Calculations on stannite Cu2HgGeS4 with r²SCAN yield an equilibrium volume at room temperature of 20.12 Å³/atom, a density at room temperature of 5.45 g/cm3, a bulk modulus without zero-point or thermal effects of 77 GPa, a bulk modulus K at T = 0 K of 75 GPa, a bulk modulus K at room temperature of 73 GPa and an isobaric heat capacity at room temperature of 184.8 J/(mol K). Measurements on Cu2HgGeS4 (I-42m) find a volume of 19.84 Å³/atom (diffraction) and a density of 5.5339 g/cm³ (low-temperature tetragonal, calculated from X-ray cell). With r²SCAN, we obtain for C2 O2 Rb1 (No. 12) a phonon entropy Sph(50 K) of 19.0 J/(mol K), a phonon entropy Sph(100 K) of 47.0 J/(mol K), a phonon entropy Sph(200 K) of 87.5 J/(mol K), a phonon entropy Sph(298 K) of 116.5 J/(mol K), a phonon entropy Sph(600 K) of 180.0 J/(mol K) and a phonon entropy Sph(1000 K) of 235.5 J/(mol K). With r²SCAN, we obtain for Au1 Ca3 (No. 62) an E_hull of 1 meV atom⁻¹, a cohesive energy (E_coh) of 2.92 eV atom⁻¹, a D(EF) of 0.87 per eV per atom, a bare Sommerfeld coefficient of 8.24 mJ/(mol K²), a density of 4.00 g/cm3 and a formation energy E_f calculated with spin–orbit coupling (SOC) of -0.512 eV atom⁻¹. Calculations on In3 Ni2 Y2 (No. 12) with r²SCAN yield an E_hull of 64 meV atom⁻¹, a cohesive energy (E_coh) of 4.02 eV atom⁻¹, a D(EF) of 0.80 per eV per atom, a bare Sommerfeld coefficient of 13.16 mJ/(mol K²) and a density of 7.38 g/cm3. Calculations on Co2 Ir12 Ru1 (No. 87) with PBEsol+DMFT yield an electronic specific-heat coefficient γ of 51.38 mJ/(mol K²). Calculations on Ta2 Ti2 W3 (No. 166) with PBEsol+DMFT yield an electronic specific-heat coefficient γ of 22.498 mJ/(mol K²). Calculations on Hf3 S1 (No. 63) with r²SCAN yield an E_hull of 95 meV atom⁻¹, a cohesive energy (E_coh) of 6.29 eV atom⁻¹, a D(EF) of 0.60 per eV per atom, a bare Sommerfeld coefficient of 5.68 mJ/(mol K²), a density of 12.51 g/cm3 and a formation energy E_f calculated with spin–orbit coupling (SOC) of -0.783 eV atom⁻¹. Calculations on Co6BSnPb (F-43m) with PBEsol+DMFT yield an electronic specific-heat coefficient γ of 59.319 mJ/(mol K²). Calculations on Se3 Ti2 (No. 11) with r²SCAN yield an E_hull of 0.0 meV atom⁻¹, a cohesive energy (E_coh) of 4.75 eV atom⁻¹, a D(EF) of 0.40 per eV per atom, a bare Sommerfeld coefficient of 4.65 mJ/(mol K²) and a density of 5.30 g/cm3. Calculations on B1 Ba1 Cu1 Nd1 O5 (No. 100) with r²SCAN yield a Cv (T = 50 K) of 34.2 J/(mol K), a Cv (T = 100 K) of 84.6 J/(mol K), a Cv (T = 200 K) of 141.3 J/(mol K), a Cv (T = 298 K) of 169.2 J/(mol K), a Cv (T = 600 K) of 203.4 J/(mol K) and a Cv (T = 1000 K) of 216.0 J/(mol K). Calculations on Cu4 La3 O2 P4 (No. 139) with r²SCAN yield a Cv (T = 50 K) of 90 J/(mol K), a Cv (T = 100 K) of 182 J/(mol K), a Cv (T = 200 K) of 265 J/(mol K), a Cv (T = 298 K) of 294 J/(mol K), a Cv (T = 600 K) of 316 J/(mol K) and a Cv (T = 1000 K) of 321 J/(mol K). With r²SCAN, we obtain for Ag1 Cu3 (No. 12) an E_hull of 92 meV atom⁻¹, a cohesive energy (E_coh) of 3.55 eV atom⁻¹, a D(EF) of 0.28 per eV per atom, a bare Sommerfeld coefficient of 2.60 mJ/(mol K²) and a density of 9.57 g/cm3. Calculations on Ca4 O9 Ta2 (No. 165) with r2SCAN, quasi-harmonic to first order, at constant pressure, with the electrons' part, if any yield a r2SCAN isobaric heat capacity at room temperature of 296 J/(mol K). Calculations on Cd1 Mg1 P4 Si2 (No. 82) with r²SCAN yield a Cv (T = 50 K) of 33.6 J/(mol K), a Cv (T = 100 K) of 78.4 J/(mol K), a Cv (T = 200 K) of 140.0 J/(mol K), a Cv (T = 298 K) of 167.2 J/(mol K), a Cv (T = 600 K) of 190.4 J/(mol K) and a Cv (T = 1000 K) of 196.0 J/(mol K). Calculations on Sr2PdIn3 (Cm) with r²SCAN yield an E_hull of 23 meV atom⁻¹, a cohesive energy (E_coh) of 3.13 eV atom⁻¹, a D(EF) of 0.31 per eV per atom, a bare Sommerfeld coefficient of 4.38 mJ/(mol K²) and a density of 6.26 g/cm3. Calculations on Mg2 N3 Nb1 (No. 15) with r²SCAN yield a phonon entropy Sph(50 K) of 3.0 J/(mol K), a phonon entropy Sph(100 K) of 15.0 J/(mol K), a phonon entropy Sph(200 K) of 52.8 J/(mol K), a phonon entropy Sph(298 K) of 90.0 J/(mol K), a phonon entropy Sph(600 K) of 177.0 J/(mol K) and a phonon entropy Sph(1000 K) of 249.0 J/(mol K). Calculations on Ge4 Pd3 Si1 Sr2 (No. 115) with r²SCAN yield an E_hull of 79 meV atom⁻¹, a cohesive energy (E_coh) of 4.19 eV atom⁻¹, a D(EF) of 0.38 per eV per atom, a bare Sommerfeld coefficient of 9.0 mJ/(mol K²) and a density of 6.83 g/cm3. With r²SCAN, we obtain for CaSc5Pd6 (Cmmm) an E_hull of 21 meV atom⁻¹, a cohesive energy (E_coh) of 4.76 eV atom⁻¹, a D(EF) of 0.57 per eV per atom, a bare Sommerfeld coefficient of 16.1 mJ/(mol K²) and a density of 6.80 g/cm3. With r2SCAN, harmonic, we obtain for As4 Be1 Si2 Zn1 (No. 82) an upper bound over lower bound of the lowest forbidden phonon frequency range (DFT-r2SCAN, 1 if there is none) of 1.4, an E_ZPE (r2SCAN) of 47.8 meV atom⁻¹ and a r²SCAN-calculated S_vib at 298 K of 207.2 J/(mol K). Calculations on Ca2 Se3 Sr1 (No. 164) with r2SCAN+rVV10 yield a Cv (T = 50 K) of 49.8 J/(mol K), a Cv (T = 100 K) of 105.6 J/(mol K), a Cv (T = 200 K) of 136.2 J/(mol K), a Cv (T = 298 K) of 143.4 J/(mol K), a Cv (T = 600 K) of 148.2 J/(mol K) and a Cv (T = 1000 K) of 148.8 J/(mol K). Calculations on Y3Ga2Sn2 (Immm) with r²SCAN yield an E_hull of 55 meV atom⁻¹, a cohesive energy (E_coh) of 4.27 eV atom⁻¹, a D(EF) of 0.57 per eV per atom, a bare Sommerfeld coefficient of 9.45 mJ/(mol K²), a density of 6.15 g/cm3 and a formation energy E_f calculated with spin–orbit coupling (SOC) of -0.765 eV atom⁻¹. With r²SCAN, we obtain for ordered In0.5Al0.5F3 (No. 148) a phonon entropy Sph(50 K) of 5.6 J/(mol K), a phonon entropy Sph(100 K) of 21.6 J/(mol K), a phonon entropy Sph(200 K) of 56.0 J/(mol K), a phonon entropy Sph(298 K) of 84.8 J/(mol K), a phonon entropy Sph(600 K) of 146.0 J/(mol K) and a phonon entropy Sph(1000 K) of 194.8 J/(mol K). Calculations on Rb3NaU2Se6 (C2/m) with r2SCAN+rVV10 yield an E_hull of 0.0 meV atom⁻¹, a cohesive energy (E_coh) of 4.24 eV atom⁻¹, a D(EF) of 0.18 per eV per atom, a bare Sommerfeld coefficient of 5.0 mJ/(mol K²), a density of 5.48 g/cm3 and a formation energy E_f calculated with spin–orbit coupling (SOC) of -1.586 eV atom⁻¹. Calculations on Ga1 Sn2 Y8 (No. 12) with r²SCAN yield an E_hull of 121 meV atom⁻¹, a cohesive energy (E_coh) of 4.30 eV atom⁻¹, a D(EF) of 0.85 per eV per atom, a bare Sommerfeld coefficient of 22.1 mJ/(mol K²), a density of 5.30 g/cm3 and a formation energy E_f calculated with spin–orbit coupling (SOC) of -0.450 eV atom⁻¹.